When InHfMg2 in P4/mmm is calculated with r2SCAN, the Fermi-level DOS including spin-orbit effects is 0.40 per eV per atom. We ran r2SCAN on Ca2RhCu2 in Immm and found that its interband part of Im ε(ω) at a photon energy of 0.5 eV is 30, its interband part of Im ε(ω) at a photon energy of 0.75 eV is 28, its interband part of Im ε(ω) at a photon energy of 1 eV is 25, its interband part of Im ε(ω) at a photon energy of 1.25 eV is 19, its interband part of Im ε(ω) at a photon energy of 1.5 eV is 17 and its interband part of Im ε(ω) at a photon energy of 2 eV is 14. When SnHgCu2Se2S2 in Fmm2 is calculated with r2SCAN + spin-orbit coupling (remark: The undoped crystal's own electrons and holes change the coefficient by 10 μV/K or more up to 10¹⁹ per cm³ at 300 K, up to 10²⁰ at 600 K and up to 10²⁰ at 900 K, and the second set's often at heavier doping and lower temperature too. Those values, of which some even have their sign reversed, hang on the gap, and on giving electrons and holes the same relaxation time. r2SCAN usually makes a gap too narrow. HSE06 gives these bands a gap of 0.54 eV), the intrinsic c-axis conductivity per unit relaxation time (σ_c/τ) at room temperature is 0.47 ×10¹⁸ per Ω m s, the intrinsic c-axis conductivity per unit relaxation time (σ_c/τ) at T = 600 K is 1.9 ×10¹⁸ per Ω m s and the intrinsic c-axis conductivity per unit relaxation time (σ_c/τ) at T = 900 K is 3.9 ×10¹⁸ per Ω m s. When CuFeLa2N in P4/mmm is calculated with r2SCAN, the EFG V_zz (La) is -24.4 ×10²¹ V/m², the (V_xx − V_yy)/V_zz at the La site is 0.12, the La quadrupolar coupling constant C_Q (absolute value) is 121 MHz, the highest zero-field quadrupole resonance frequency of the La nuclei is 26.0 MHz, the EFG V_zz (Fe) is -7.55 ×10²¹ V/m² and the (V_xx − V_yy)/V_zz at the Fe site is 0.00. We ran r2SCAN+rVV10 on ordered Sn0.5Ge0.5Sb in R-3m and found that its colour parameter L* is 95, its colour parameter a* is 0.00, its CIE b* is 0.00 and its metric chroma C*_ab is 0.00. When HfU2Na2S6 in C2/m is calculated with HSE06, the calculated smallest direct band-gap energy E_g,dir is 0.54 eV. When an interstitial Fe atom in HfO2 in Pca21 is calculated with r2SCAN with HSE06 band edges (remark: further charges may be stable), the emission FWHM at room temperature for electron capture in charge state +3 is 0.62 eV. When HgSnSrO2Cl2 in Cm is calculated with mBEEF, the average electron effective mass is 0.95 mₑ. We ran r2SCAN on Ni6SbTe2 in I4mm and found that its mean atomic volume is 15.2 Å3/atom. We ran r2SCAN on AuLi3S2 in Ibam and found that its nearest-neighbour Au–S distance is 2.32 Å and its nearest-neighbour Li–S distance is 2.47 Å. When C3H4F3NO in P21/c is calculated with r2SCAN+rVV10, the ⟨q_Bader⟩(C) is 1.26 e, the ⟨q_Bader⟩(H) is 0.21 e, the ⟨q_Bader⟩(O) is -1.25 e, the ⟨q_Bader⟩(N) is -1.33 e and the ⟨q_Bader⟩(F) is -0.68 e. We ran HISS+SOC on CuGaO2 in R-3m (lattice parameters set to AuCuO2 values) and found that its calculated electronic band gap is 1.62 eV. In experiments on unstrained CuGaO2 (Pna21), the band gap is 1.47 eV (powder, diffuse reflectance absorption edge). When hexagonal Co(0001) covered by δ-NbN(100) is calculated with r2SCAN+rVV10, the work of separation W_sep is 2.64 J m-2, the smallest cross-interface atomic separation is 2.49 Å and the work function difference (NbN minus Co) is -1.92 eV. When Cu2Pd3Hf2 in C2/m is calculated with r2SCAN, the Re(ε) at 633 nm is 5.6 and the ε_2 at 633 nm is 19. We ran HSE06 on Cu2ScTe3 in P21/m and found that its calculated band gap in the presence of spin-orbit coupling is 0.00 eV. When Ga2Rh4CoCr in P4/mmm is calculated with r2SCAN, the ħω_p is 2.59 eV, the v_F,rms is 3.14 ×10⁵ m/s, the product of electrical resistivity ρ and carrier mean free path λ is 28.2 ×10⁻¹⁶ Ω m², the lowest plasma frequency ω_p is 2.57 eV, the ħω_p (max) is 2.60 eV and the figure of merit ρλ along the optimal transport axis is 27.2 ×10⁻¹⁶ Ω m². We ran r2SCAN on BaSb2B4O12 in C2/c (temperature: 300 K) and found that its lattice thermal conductivity κ_L in the a direction is 3.8 W/(m K), its lattice thermal conductivity along the b axis is 1.9 W/(m K) and its κ_L along c is 2.5 W/(m K). When Nb11Hf in Cmmm is calculated with r2SCAN, the shear modulus G is 24.4 GPa, the Young modulus is 69.7 GPa, the Poisson ratio is 0.43, the volumetric mass density is 9.06 g/cm^3, the bulk modulus (K) is 165 GPa and the universal anisotropic index is 3.0. We ran r2SCAN with HSE06 band edges on Sm on Ag's site in Ag2Ta4O11 in R-3c (in equilibrium with the phases into which the crystal would decompose) (remark: further charges may be stable) and found that its formation energy ΔE_f with the Fermi level at the center of the bandgap is 1.25 eV. When Fe2BaP2 in I4/mmm is calculated with r2SCAN (remark: without LO-TO splitting), the highest Γ-point phonon frequency is 353 1/cm. When V2WO8 in Cm is calculated with PBEsol, the lowest ω_opt(Γ) (< 0 if imaginary) is 31.88 1/cm, the direction-averaged optical dielectric constant is 6.116 and the orientationally averaged refractive index in the long-wavelength limit is 2.473. We ran HSE06 on In incorporated on the Cd sublattice in ordered CdTe0.75Se0.25 in P-43m and found that its (0/+) charge transition level above the VBM is 1.43 eV and its (0/+) charge transition level below the CBM is 0.01 eV. We ran r2SCAN+rVV10 on LiPd(0001) covered by LaCu2(0001) and found that its work of separation W_sep is 3.01 J m-2, its smallest cross-interface atomic separation is 2.60 Å and its work function difference (LaCu2 minus LiPd) is -2.45 eV. When Pt7Ba3B2 in R-3m is calculated with r2SCAN, the average volume of barium atoms by Bader partitioning is 21.8 Å3, the average volume of platinum atoms by Bader partitioning is 20.6 Å3 and the average volume of boron atoms by Bader partitioning is 6.6 Å3.